DFT results

Mg2Zn2Ga7 [C2/m, #12]
functional: r²SCAN
V_zz(Mg): 0.69 ×10²¹ V/m²
electric field gradient asymmetry η at the magnesium nucleus: 0.94
modulus of the magnesium nuclear quadrupole coupling e²Qq/h: 3.32 MHz
highest pure quadrupole resonance frequency of magnesium: 0.888 MHz
V_zz(Zn): 2.06 ×10²¹ V/m²
electric field gradient asymmetry η at the zinc nucleus: 0.27

CoFeS2 [Aem2, #39]
functional: r2SCAN+rVV10
V_zz(Co): 4.29 ×10²¹ V/m²
electric field gradient asymmetry η at the cobalt nucleus: 0.19
modulus of the cobalt nuclear quadrupole coupling e²Qq/h: 43.6 MHz
highest pure quadrupole resonance frequency of cobalt: 9.31 MHz
V_zz(Fe): 4.31 ×10²¹ V/m²
electric field gradient asymmetry η at the iron nucleus: 0.71

MgGaTiO4 [P4122]
functional: r2SCAN+U
V_zz(Mg): 0.29 ×10²¹ V/m²
electric field gradient asymmetry η at the magnesium nucleus: 0.57
modulus of the magnesium nuclear quadrupole coupling e²Qq/h: 1.38 MHz
highest pure quadrupole resonance frequency of magnesium: 0.392 MHz
V_zz(Ga): -1.37 ×10²¹ V/m²
electric field gradient asymmetry η at the gallium nucleus: 0.99

Na3ScPu2Se6 [C2/m]
functional: r2SCAN+rVV10
V_zz(Sc): -0.192 ×10²¹ V/m²
electric field gradient asymmetry η at the scandium nucleus: 0.40
modulus of the scandium nuclear quadrupole coupling e²Qq/h: 1.02 MHz
highest pure quadrupole resonance frequency of scandium: 0.215 MHz

CaPdAlGe2 [I-4m2]
functional: r²SCAN
V_zz(Ge): 6.36 ×10²¹ V/m²
electric field gradient asymmetry η at the germanium nucleus: 0.11
modulus of the germanium nuclear quadrupole coupling e²Qq/h: 30.1 MHz
highest pure quadrupole resonance frequency of germanium: 5.02 MHz

KVTeO5 [P21/c]
functional: r²SCAN
V_zz(K): 1.64 ×10²¹ V/m²
electric field gradient asymmetry η at the potassium nucleus: 0.24
modulus of the potassium nuclear quadrupole coupling e²Qq/h: 2.39 MHz
highest pure quadrupole resonance frequency of potassium: 1.21 MHz
V_zz(V): 3.31 ×10²¹ V/m²
electric field gradient asymmetry η at the vanadium nucleus: 1

CeHIBr [P-3m1, #164]
functional: r2SCAN+rVV10
V_zz(H): -0.37 ×10²¹ V/m²
electric field gradient asymmetry η at the hydrogen nucleus: 0.00
modulus of the hydrogen nuclear quadrupole coupling e²Qq/h: 0.025 MHz
highest pure quadrupole resonance frequency of hydrogen: 0.019 MHz
V_zz(I): 7.17 ×10²¹ V/m²
electric field gradient asymmetry η at the iodine nucleus: 0.07

Ba3Ga2Si3 [Cmcm, #63]
functional: r²SCAN
V_zz(Ga): -2.69 ×10²¹ V/m²
electric field gradient asymmetry η at the gallium nucleus: 0.20
modulus of the gallium nuclear quadrupole coupling e²Qq/h: 11.1 MHz
highest pure quadrupole resonance frequency of gallium: 5.59 MHz

CsCaMnCl5 [C2/c, #15]
functional: r2SCAN+U+rVV10
V_zz(Cs): 7.30 ×10²¹ V/m²
electric field gradient asymmetry η at the cesium nucleus: 0.05
modulus of the cesium nuclear quadrupole coupling e²Qq/h: 0.605 MHz
highest pure quadrupole resonance frequency of cesium: 0.130 MHz
V_zz(Ca): -3.07 ×10²¹ V/m²
electric field gradient asymmetry η at the calcium nucleus: 0.37

YFeSn2 [P-1, #2]
functional: r²SCAN
V_zz(Y): 1.62 ×10²¹ V/m²
electric field gradient asymmetry η at the yttrium nucleus: 0.46
V_zz(Fe): 3.38 ×10²¹ V/m²
electric field gradient asymmetry η at the iron nucleus: 0.89

BaPd3Rh4O12 [Im-3, #204]
functional: r²SCAN
V_zz(Ba): 0.00 ×10²¹ V/m²
V_zz(Rh): 3.44 ×10²¹ V/m²
electric field gradient asymmetry η at the rhodium nucleus: 0.00
V_zz(O): -10.5 ×10²¹ V/m²
electric field gradient asymmetry η at the oxygen nucleus: 0.47
modulus of the oxygen nuclear quadrupole coupling e²Qq/h: 6.48 MHz

ThAs2 [Pnma, #62]
functional: r²SCAN
V_zz(Th): -3.19 ×10²¹ V/m²
electric field gradient asymmetry η at the thorium nucleus: 0.01
modulus of the thorium nuclear quadrupole coupling e²Qq/h: 240 MHz
highest pure quadrupole resonance frequency of thorium: 71.9 MHz

SrEuCu2Sn4 [Amm2]
functional: r²SCAN
V_zz(Sr): -1.91 ×10²¹ V/m²
electric field gradient asymmetry η at the strontium nucleus: 0.89
modulus of the strontium nuclear quadrupole coupling e²Qq/h: 14.1 MHz
highest pure quadrupole resonance frequency of strontium: 2.19 MHz
V_zz(Eu): 3.99 ×10²¹ V/m²
electric field gradient asymmetry η at the europium nucleus: 0.76

Zr6RuIr5 [P2/m, #10]
functional: r²SCAN
V_zz(Ru): 5.00 ×10²¹ V/m²
electric field gradient asymmetry η at the ruthenium nucleus: 0.69
modulus of the ruthenium nuclear quadrupole coupling e²Qq/h: 55.6 MHz
highest pure quadrupole resonance frequency of ruthenium: 15.5 MHz

Ba2CuAu6In [C2/m]
functional: r²SCAN
V_zz(Ba): 2.15 ×10²¹ V/m²
electric field gradient asymmetry η at the barium nucleus: 0.32
modulus of the barium nuclear quadrupole coupling e²Qq/h: 12.3 MHz
highest pure quadrupole resonance frequency of barium: 6.24 MHz
V_zz(Cu): -3.73 ×10²¹ V/m²
electric field gradient asymmetry η at the copper nucleus: 0.57

Ag2Ta2O7 [Fd-3m, #227]
functional: r²SCAN
V_zz(Ag): 9.83 ×10²¹ V/m²
electric field gradient asymmetry η at the silver nucleus: 0.00
V_zz(Ta): 6.79 ×10²¹ V/m²
electric field gradient asymmetry η at the tantalum nucleus: 0.00
modulus of the tantalum nuclear quadrupole coupling e²Qq/h: 520 MHz
highest pure quadrupole resonance frequency of tantalum: 111 MHz

La3AgAu3 [Imm2, #44]
functional: r²SCAN
V_zz(Ag): 12.8 ×10²¹ V/m²
electric field gradient asymmetry η at the silver nucleus: 0.47

tetragonal perovskite SrSnO3
functional: r²SCAN
V_zz(Sr): -6.15 ×10²¹ V/m²
electric field gradient asymmetry η at the strontium nucleus: 0.00
modulus of the strontium nuclear quadrupole coupling e²Qq/h: 45.4 MHz
highest pure quadrupole resonance frequency of strontium: 7.56 MHz
V_zz(Sn): 1.50 ×10²¹ V/m²
electric field gradient asymmetry η at the tin nucleus: 0.00
observed: SrSnO3 (Pnma): field gradient asymmetry = 0.73 (for Sr, by nuclear magnetic resonance), quadrupole coupling = 31.6 MHz (for Sr, for ⁸⁷Sr, by nuclear magnetic resonance)

alpha-RbN3
functional: r²SCAN
V_zz(Rb): 0.26 ×10²¹ V/m²
electric field gradient asymmetry η at the rubidium nucleus: 0.00
modulus of the rubidium nuclear quadrupole coupling e²Qq/h: 0.848 MHz
highest pure quadrupole resonance frequency of rubidium: 0.424 MHz

Cs2CdH2Br6 [C2/m, #12]
functional: r2SCAN+rVV10
V_zz(H): 1.70 ×10²¹ V/m²
electric field gradient asymmetry η at the hydrogen nucleus: 0.05
modulus of the hydrogen nuclear quadrupole coupling e²Qq/h: 0.118 MHz
highest pure quadrupole resonance frequency of hydrogen: 0.090 MHz

Sc3Fe [Pnma, #62]
functional: r²SCAN
V_zz(Fe): -3.14 ×10²¹ V/m²
electric field gradient asymmetry η at the iron nucleus: 0.98

PdCu6Ag [P4/mmm, #123]
functional: r²SCAN
V_zz(Pd): -0.04 ×10²¹ V/m²
electric field gradient asymmetry η at the palladium nucleus: 0.00
modulus of the palladium nuclear quadrupole coupling e²Qq/h: 0.646 MHz
highest pure quadrupole resonance frequency of palladium: 0.194 MHz

Tl2Ni3PtS6 [P-3m1, #164]
functional: r²SCAN
V_zz(Tl): -17.9 ×10²¹ V/m²
electric field gradient asymmetry η at the thallium nucleus: 0.00
V_zz(Ni): -8.03 ×10²¹ V/m²
electric field gradient asymmetry η at the nickel nucleus: 0.08
modulus of the nickel nuclear quadrupole coupling e²Qq/h: 31.4 MHz
highest pure quadrupole resonance frequency of nickel: 15.7 MHz

CsTiPS5 [P-1]
functional: r2SCAN+rVV10
V_zz(Cs): -3.64 ×10²¹ V/m²
electric field gradient asymmetry η at the cesium nucleus: 0.78
modulus of the cesium nuclear quadrupole coupling e²Qq/h: 0.302 MHz
highest pure quadrupole resonance frequency of cesium: 0.061 MHz
V_zz(Ti): -2.30 ×10²¹ V/m²
electric field gradient asymmetry η at the titanium nucleus: 0.68

K2CaYbSb2 [P-4m2, #115]
functional: r2SCAN+rVV10
V_zz(K): -0.31 ×10²¹ V/m²
electric field gradient asymmetry η at the potassium nucleus: 0.27
modulus of the potassium nuclear quadrupole coupling e²Qq/h: 0.446 MHz
highest pure quadrupole resonance frequency of potassium: 0.226 MHz
V_zz(Ca): 1.26 ×10²¹ V/m²
electric field gradient asymmetry η at the calcium nucleus: 0.00

AgMn4O8 [I4/m]
functional: r2SCAN+U
V_zz(Ag): 15.3 ×10²¹ V/m²
electric field gradient asymmetry η at the silver nucleus: 0.00
V_zz(Mn): 1.57 ×10²¹ V/m²
electric field gradient asymmetry η at the manganese nucleus: 0.66
modulus of the manganese nuclear quadrupole coupling e²Qq/h: 12.5 MHz
highest pure quadrupole resonance frequency of manganese: 3.51 MHz

LiPbYCl6 [P-31c, #163]
functional: r2SCAN+rVV10
V_zz(Li): -0.015 ×10²¹ V/m²
electric field gradient asymmetry η at the lithium nucleus: 0.00
modulus of the lithium nuclear quadrupole coupling e²Qq/h: 0.015 MHz
highest pure quadrupole resonance frequency of lithium: 0.007 MHz
V_zz(Pb): -0.45 ×10²¹ V/m²
electric field gradient asymmetry η at the lead nucleus: 0.00

Ca2AgAu2 [Immm]
functional: r²SCAN
V_zz(Ca): -1.20 ×10²¹ V/m²
electric field gradient asymmetry η at the calcium nucleus: 0.69
modulus of the calcium nuclear quadrupole coupling e²Qq/h: 1.19 MHz
highest pure quadrupole resonance frequency of calcium: 0.241 MHz
V_zz(Ag): 12.4 ×10²¹ V/m²
electric field gradient asymmetry η at the silver nucleus: 0.31

BaNiRuP2 [I-4m2, #119]
functional: r²SCAN
V_zz(Ba): -9.67 ×10²¹ V/m²
electric field gradient asymmetry η at the barium nucleus: 0.00
modulus of the barium nuclear quadrupole coupling e²Qq/h: 55.2 MHz
highest pure quadrupole resonance frequency of barium: 27.6 MHz
V_zz(Ni): -0.20 ×10²¹ V/m²
electric field gradient asymmetry η at the nickel nucleus: 0.00

K4Co(PO4)2 [C2/m, #12]
functional: r2SCAN+U
V_zz(Co): 12.1 ×10²¹ V/m²
electric field gradient asymmetry η at the cobalt nucleus: 0.40
modulus of the cobalt nuclear quadrupole coupling e²Qq/h: 122 MHz
highest pure quadrupole resonance frequency of cobalt: 25.8 MHz
V_zz(P): 1.23 ×10²¹ V/m²
electric field gradient asymmetry η at the phosphorus nucleus: 0.71

Ca3GaO [Pm-3m]
functional: r²SCAN
V_zz(Ca): -4.45 ×10²¹ V/m²
electric field gradient asymmetry η at the calcium nucleus: 0.00
modulus of the calcium nuclear quadrupole coupling e²Qq/h: 4.39 MHz
highest pure quadrupole resonance frequency of calcium: 0.941 MHz
V_zz(Ga): 3.87 ×10²¹ V/m²
electric field gradient asymmetry η at the gallium nucleus: 0.00

Ti4MnCo5 [P4/mmm, #123]
functional: r²SCAN
V_zz(Mn): 0.87 ×10²¹ V/m²
electric field gradient asymmetry η at the manganese nucleus: 0.00
modulus of the manganese nuclear quadrupole coupling e²Qq/h: 6.94 MHz
highest pure quadrupole resonance frequency of manganese: 2.08 MHz